DFT results

Q: What does r2SCAN give for intermetallic Sc$_{3}$Pd$_{2}$In$_{3}$ (space group P$\bar{6}$2m, No. 189)?
A: The 11 component of the elastic stiffness tensor in Voigt notation is 156 GPa, the 12 component of the elastic stiffness tensor in Voigt notation is 73.9 GPa, the 13 component of the elastic stiffness tensor in Voigt notation is 66.9 GPa, the 33 component of the elastic stiffness tensor in Voigt notation is 119 GPa and the 44 component of the elastic stiffness tensor in Voigt notation is 50.1 GPa.

Q: What does r2SCAN+DMFT at 600 K with a fixed double counting give for Nb12MnIr3 (space group Fm-3) (double counting: fixed, bands: r2scan, kelvin: 600)?
A: The share of the density of states projected onto magnetic ions at the poorer gap edge in dynamical mean-field theory (0 if there is no gap or a wide band sets it) is 0.00 %.

Task: estimate the r2SCAN result for Ag$_{3}$(NO$_{3}$)$_{2}$(SCN) (space group P$\bar{1}$, No. 2).
Answer: modulus of rigidity 7.1 GPa, E 19.8 GPa, negative ratio of transverse to axial strain 0.40, density 4.33 g/cm^3, inverse volume compressibility 29.5 GPa and Ranganathan–Ostoja-Starzewski anisotropy index 1.7
Experiment gives Ag3(NO3)2(SCN) (P-1) a density of 4.4 g/cm³ (single crystal, X-ray density, X-ray diffraction).

Q: What does r2SCAN+rVV10 give for the (100) surface of MgBeTe2 (space group I-42d)?
A: The specific surface energy is 0.7 J m-2.

Task: estimate the r2SCAN+rVV10 result for C$_{11}$H$_{9}$NO$_{4}$ (space group P2$_{1}$, No. 4).
Answer: pressure derivative of the band gap -59.9 meV/GPa, calculated dE_g/d ln V 0.82 eV, calculated dE_g^dir/d ln V 0.83 eV and inverse volume compressibility 13.7 GPa

Task: estimate the CHGNet 0.3.0 (machine-learned potential) result for intermetallic Mn$_{2}$CoAl (space group F$\bar{4}$3m, No. 216) (+4.5% [110]/[001] shear strain).
Answer: lowest optical phonon frequency at Γ (imaginary shown as negative) 139.4 cm-1

Q: What does r2SCAN give for RhVO4 (space group I41md)?
A: The first-neighbor distance r(V–O) is 1.80 Å and the first-neighbor distance r(Rh–O) is 1.94 Å.

Task: estimate the HSE06 result for the radium iron selenide RaFe$_{2}$Se$_{3}$ (space group Pm, No. 6).
Answer: calculated band gap E$_{g}$ 2.0 eV

Q: What does r2SCAN give for intermetallic Ti$_{4}$Cu$_{2}$In$_{5}$ (space group P2/m, No. 10)?
A: The electric field gradient V$_{zz}$ at Cu is 3.51 ×10²¹ V/m², the electric field gradient asymmetry η at the copper nucleus is 0.47, the magnitude of the Cu quadrupole coupling constant is 18.7 MHz and the position of the highest-frequency peak in the copper NQR spectrum is 9.69 MHz.

Q: What does a dielectric-dependent hybrid with spin–orbit coupling give for the interface of K$_{x}$Na$_{1-x}$NbO$_{3}$ (x = 0.5) with SrZrO$_{3}$ on SrSnO$_{3}$(001) (remark: this method failed a lab check: barrier for electrons)?
A: The barrier height for electrons going from K$_{0.5}$Na$_{0.5}$NbO$_{3}$ to SrZrO$_{3}$ is 2.35 eV.

Q: What does HSE06 give for the strontium magnesium titanium oxide SrMg$_{30}$TiO$_{32}$ (space group P4/mmm, No. 123)?
A: The calculated band gap E$_{g}$ is 1.7 eV.

Q: What does HSE06 give for a neutral Zn vacancy (site 1 of 4) in intermetallic CaSc$_{2}$Zn$_{9}$ (space group C2/m, No. 12) (pure-element reservoirs, 36-atom supercell) (remark: doubtful: it includes the strain energy of another functional's geometry)?
A: The defect formation enthalpy ΔH$_{f}$ is 1.7 eV.

Task: estimate the r2SCAN result for the scandium lead titanium oxide Sc$_{2}$PbTiO$_{6}$ (space group R3, No. 146) (ε$_{biax}$ = +2.4% in the (0001) plane).
Answer: elastic strain energy 14.27 meV per atom and direction-averaged in-plane stress σ$_{ip}$ (positive for tension) 7.536 GPa

Q: What does HSE06 give for Ge substituting for Sn in Ag2ZnSnS4 (space group I-42m) (1 in 4)?
A: The calculated largest E$_{g}$ near the Fermi energy is 1.478 eV and the calculated E$_{LUMO}$ − E$_{HOMO}$ is 1.478 eV.

Q: What does r2SCAN+rVV10 give for C$_{7}$H$_{3}$Br$_{2}$NO (space group P$\bar{1}$, No. 2)?
A: The valence-band separation E$_{v1}$ − E$_{v2}$ is 0.00 eV.

Q: What does r2SCAN+rVV10 give for Sn$_{6}$AsSe$_{3}$S$_{2}$ (space group C2/m, No. 12)?
A: The 44 component of the elastic stiffness tensor in Voigt notation is 41.0 GPa, the 55 component of the elastic stiffness tensor in Voigt notation is 41.8 GPa, the 66 component of the elastic stiffness tensor in Voigt notation is 29.2 GPa, the 15 component of the elastic stiffness tensor in Voigt notation is -18.7 GPa, the 25 component of the elastic stiffness tensor in Voigt notation is 17.4 GPa and the 35 component of the elastic stiffness tensor in Voigt notation is -1.0 GPa.

Q: What does r2SCAN shifted to the HSE06 gap give for the aluminum uranium oxide Al$_{2}$UO$_{6}$ (space group C2/m, No. 12)?
A: The static refractive index n(0) is 2.19, the high-frequency dielectric constant is 4.78, the RI at 589 nm is 2.29, the long-wavelength refractive-index anisotropy is 0.217, the birefringence at 589 nm is 0.269 and the Abbe number (ν$_{d}$) is 14.

Task: estimate the r2SCAN+rVV10 result for a neutral S vacancy in beta-gallium(II) sulfide (space group P6$_{3}$/mmc, No. 194) (μ_S at the S-rich limit).
Answer: unrelaxed defect formation energy 3.54 eV and change in net magnetisation 0.0 μ_B

Q: What does HSE06 with spin–orbit coupling give for p-type carriers in intermetallic YNbPd$_{2}$Sn$_{2}$ (space group Pmn2$_{1}$, No. 31)?
A: The Seebeck coefficient at 300 K and a carrier concentration of 1e+18 cm⁻³ is 511 μV K⁻¹, the Seebeck coefficient at 300 K and a carrier concentration of 1e+19 cm⁻³ is 317 μV K⁻¹, the Seebeck coefficient at 300 K and a carrier concentration of 1e+20 cm⁻³ is 158 μV K⁻¹ and the Seebeck coefficient at 300 K and a carrier concentration of 1e+21 cm⁻³ is 70 μV K⁻¹.

Q: What does r2SCAN give for the tungsten beryllium boride W$_{4}$BeB$_{3}$ (space group Pmm2, No. 25)?
A: The average interband dielectric loss factor ε″ over the 800–2500 nm band is 36.

Q: What does r2SCAN give for TiPdAl5 (space group P4/mmm)?
A: The interband imaginary permittivity ε″ at 3 eV is 18 and the interband imaginary permittivity ε″ at 5 eV is 9.2.

Task: estimate the r2SCAN+U+rVV10 result for MoBr3 (space group P63/mcm).
Answer: mean atomic volume 30 Å³/atom
In the lab, MoBr3 (Pmmn) shows a volume of 28.53 Å³/atom (diffraction).

Task: estimate the r2SCAN result for Rb$_{2}$EuGaSi$_{4}$O$_{12}$ (space group C2/c, No. 15).
Answer: avg. Bader charge (Rb) 0.90 e, avg. Bader charge (Eu) 2.19 e, avg. Bader charge (Ga) 2.00 e, avg. Bader charge (Si) 3.33 e and avg. Bader charge (O) -1.61 e

Task: estimate the r2SCAN result for Ni2ZrGe (space group Cmcm).
Answer: interband imaginary permittivity ε″ at 3 eV 15 and interband imaginary permittivity ε″ at 5 eV 9.3